{"compound": "La4Ti3O12", "space_group": "R-3", "system": "+0.75% biaxial strain in the (0001) plane", "method": "DD-RSH-CAM", "computed minimum direct band gap [eV]": 5.581, "lab value": "unstrained La4Ti3O12 (R-3): band gap = 3.95 eV (powder, diffuse reflectance onset)"}
{"compound": "C4H6PtS6", "space_group": "P21/c, No. 14", "system": "XPS C 1s signal, reference: graphite, in space group 194", "method": "DFT-r2SCAN", "initial-state component of the XPS chemical shift [eV]": 0.19}